Ionization energy
- samarium: 545 kJ/mol
- molybdenum: 684 kJ/mol
- manganese: 717 kJ/mol
- tungsten: 759 kJ/mol
- oxygen: 1314 kJ/mol
- boron: 801 kJ/mol
- ytterbium: 603 kJ/mol
- niobium: 652 kJ/mol
- thulium: 597 kJ/mol
- tellurium: 869 kJ/mol